DFT results

PBEsol predicts that Sc6N3SO2 (space group C2/m, #12) has an electronic density of states near the Fermi level (within about 0.4 eV) of 0.281 states/eV per atom, a Voigt–Reuss–Hill shear modulus of 121.9 GPa, a Hill-averaged Young's modulus of 297.1 GPa, a highest Γ-point phonon frequency of the simulation cell of 577.6 cm⁻¹, a ΔH_mix relative to Sc2NO (R-3m) and Sc2NS (R-3m) of 78.08 meV atom⁻¹ and a Poisson's ratio (Hill) of 0.218.
r2SCAN gives Pd5AlP (space group P4/mmm, #123) an Im ε_inter at ħω = 3 eV of 11 and an Im ε_inter at ħω = 5 eV of 4.8.
PBEsol predicts that Na2TiWN4 (space group I-4) has a lowest optical phonon frequency at Γ (imaginary shown as negative) of 128.7 cm⁻¹, an average ε_∞ of 6.424, a long-wavelength index of refraction (isotropic average) of 2.535 and a birefringence Δn (n_e − n_o) of 0.209.
r2SCAN predicts that BaScS2F (space group P4/mmm, #123) has a Fröhlich polaron constant α of conduction electrons of 1.92, a polaron binding energy E_pol (electron) of 80 meV, an electron effective mass including polaronic renormalisation of 0.64 m0, a Fröhlich α (holes) of 2.19, an E_bind of the hole polaron of 91 meV and a hole polaron effective mass of 0.90 m0.
r²SCAN+rVV10 predicts that HgCdRe2O8 (space group C2/m) has a m_h* (∥ b) of 1.6 m0 and an effective hole mass parallel to a of 5.1 m0.
HSE06 predicts that Y3NS2 (space group Immm) has a calculated band gap of 0.00 eV.
r²SCAN+rVV10 shifted to the HSE06 gap gives PH4Cl (space group P4/nmm, #129) a static refractive index n(0) of 1.86, an electronic part of the relative permittivity (ε_el) of 3.44, a refractive index at 589 nm of 1.89, a double refraction at long wavelengths of 0.027, a birefringence value (Δn) at λ = 589 nm of 0.029 and an Abbe number V_d of 33.
HSE06+SOC gives positive charge carriers (holes) in Ni2In-type strontium fluoride a thermoelectric power (TEP) at 900 K with doping of 1e+18 per cubic centimetre of 839 uV/K, a thermoelectric power (TEP) at 900 K with doping of 1e+19 per cubic centimetre of 640 uV/K, a thermoelectric power (TEP) at 900 K with doping of 1e+20 per cubic centimetre of 442 uV/K and a thermoelectric power (TEP) at 900 K with doping of 1e+21 per cubic centimetre of 247 uV/K.
r2SCAN gives HfNi7Mn8 (space group Fd-3m, #227) (two solute atoms far from each other) an electronic density of states near the Fermi level (within about 0.4 eV) of 0.472 states/eV per atom, a spin polarization around the Fermi energy of -26.79 %, a net spin magnetisation per cell of 68.39 Bohr magnetons and a maximum spin magnetic moment on a single atom of 3.826 Bohr magnetons.
MACE-MPA-0 (machine-learned potential) predicts that Pt2GaS3 (space group Cm, #8) has a Voigt–Reuss–Hill shear modulus of 28.13 GPa, a Hill-averaged Young's modulus of 77.32 GPa, a Poisson's ratio (Hill) of 0.374, a polycrystalline P-wave velocity of 4.152 km s⁻¹, a transverse sound velocity v_t of the polycrystalline aggregate of 1.860 km s⁻¹ and a Debye temperature from elastic wave velocities of 234.4 K.
r²SCAN+rVV10 gives Cs4Au2BiSb (space group Amm2, #38) an electron effective mass m_n* (density of states) of 1.4 m0, an effective density of states in the conduction band at 300 K of 4.3e+19 cm^-3, an energy offset of the second conduction band from the first of 0.59 eV, a hole mass of 1.8 m0, a valence-band density-of-states effective mass of 1.9 m0 and an effective density of states in the valence band at 300 K of 6.4e+19 cm^-3.
Experimentally, Sc3Co2Ge3 (Cmcm) has a volume of 16.76 Å³/atom (diffraction). PBEsol predicts that Sc3Co2Ge3 (space group Cmcm, #63) has an atomic volume of 15.9 Å³/atom.
r2SCAN gives Na2RuTeO6 (space group R3, #146) a calculated band gap of 0.64 eV.
r2SCAN predicts that MgZr2Ti (space group P4/mmm, #123) has a 4d-projected local density of states at the Fermi level per eV per zirconium atom of 1.04 and a 3d-projected local density of states at the Fermi level per eV per titanium atom of 0.57.
r2SCAN gives Sc10B2Cl15 (space group P-1, #2) a 3d-projected local density of states at the Fermi level per eV per scandium atom of 0.86, a 2p-projected local density of states at the Fermi level per eV per boron atom of 0.016 and a 3p-projected local density of states at the Fermi level per eV per chlorine atom of 0.025.
r²SCAN+rVV10 gives P63/mmc BaNiO3(11-20) on I4/mmm Ba2HfS4(001) an ideal work of separation of 0.849 J m-2, a minimum atom–atom distance between film and substrate of 2.55 angstrom and an interface dipole (ID) of -0.00335 eV.
r2SCAN gives BaPd2Zn5 (space group Immm) a distance between the nearest palladium and zinc atoms of 2.46 angstrom and a distance between the nearest barium and palladium atoms of 3.35 angstrom.
r²SCAN+rVV10 gives WC(10-10) [P-6m2] grown on Pr2O3(0001) [P-3m1] a minimum atom–atom distance between film and substrate of 1.39 angstrom and an interface dipole (ID) of 0.86 eV.
r²SCAN+rVV10 predicts that glassy Si0.321C0.679:H (16 at.% H, ρ = 2.452 g/cm³) (remark: a learned potential made the glass) has a Cahill minimum lattice thermal conductivity at 300 K of 1.7 W/(m·K), a Cahill-Pohl minimum thermal conductivity at high temperature of 2.6 W/(m·K), a longitudinal sound velocity v_l of 9.79 km s⁻¹ and a transverse sound velocity of 5.69 km s⁻¹.
r²SCAN+rVV10 predicts that GdCBr (space group C2/m, #12) has an elastic stiffness constant C11 of 79.1 GPa, an elastic stiffness constant C12 of 19.5 GPa, an elastic stiffness constant C13 of 17.3 GPa, an elastic stiffness constant C22 of 102 GPa, an elastic stiffness constant C23 of 14.1 GPa and an elastic stiffness constant C33 of 39.8 GPa.
r²SCAN+U predicts that ponomarevite (K4Cu4OCl10) has a distance between the nearest copper and oxygen atoms of 1.92 angstrom, a distance between the nearest copper and chlorine atoms of 2.25 angstrom and a distance between the nearest potassium and chlorine atoms of 3.06 angstrom.
r2SCAN gives RaHfSe3 (space group Pnma, #62) a density of 7.13 g cm⁻³, a signed distance to the hull of all other phases (positive above) of -20 meV atom⁻¹ and an atomization energy per atom of 4.97 eV/atom.
Experiment gives unstrained PtS2 (P-3m1) a band gap of 0.95 eV (layer-type structure). GLLB-SC gives 1T-platinum disulfide ((10-10) in-plane biaxial strain of +1%) a calculated band gap of 1.03 eV.
r2SCAN predicts that Cu6Si (space group R-3m, #166) has an electric field gradient V_zz at Si of -0.29 ×10²¹ V/m² and an asymmetry parameter of the electric field gradient at Si of 0.00.
HSE06 gives BiCoF5 (space group C2/c) a calculated band gap of 4.72 eV.
r2SCAN gives CaPtAl5 (space group P4/mmm, #123) a reflectance trough wavelength of 400 nm and a reflectance at the dip minimum of 49 %.
r²SCAN+rVV10 predicts that Cs3ThBr7 (space group Cm, #8) has a distance between the nearest thorium and bromine atoms of 2.87 angstrom and a distance between the nearest cesium and bromine atoms of 3.46 angstrom.
HSE06 gives CsRb2MnO4 (space group I-4, #82) (fixed CsRb2ReO4 cell) a lowest optical phonon frequency at Γ (imaginary shown as negative) of -101.7 cm⁻¹.
r²SCAN with HSE06 band edges predicts that O vacancy in Ba2GaNbO6 (space group Fm-3m) (in the growth that favours it most) has a charge-state +2 formation energy (E_F at the VB maximum) of -4.56 eV, a charge-state +1 formation energy (E_F at the VB maximum) of -1.28 eV, a charge-state 0 formation energy (E_F at the VB maximum) of 2.17 eV, a charge-state -1 formation energy (E_F at the VB maximum) of 6.30 eV and a charge-state -2 formation energy (E_F at the VB maximum) of 10.74 eV.
r²SCAN+rVV10 with HSE06 band edges gives monolayer MoSi2N4 on Cd(0001) (remark: this method failed a lab check: a barrier's change between two contacts, against spectra) a φ_Bn of 0.0649 eV and a φ_Bp of 2.31 eV.
r²SCAN+rVV10 shifted to the HSE06 gap gives Cs2PbZn2Te4 (space group C2/m) a refractive index approximately perpendicular to (001) at a wavelength of 589 nm of 2.86, a n_b(589 nm) of 3.05 and a refractive index at 589 nm in a direction 5° from the a axis of 3.22.
r2SCAN predicts that HfMnRuRh (space group F-43m, #216) has a hafnium 5d occupation number per atom of 2.9, a hafnium 5d band centre (filled states only, Fermi level at zero) of -2.92 eV, a manganese 3d occupation number per atom of 5.5, a manganese 3d band centre (filled states only, Fermi level at zero) of -2.78 eV, a ruthenium 4d occupation number per atom of 7.6 and a ruthenium 4d band centre (filled states only, Fermi level at zero) of -2.15 eV.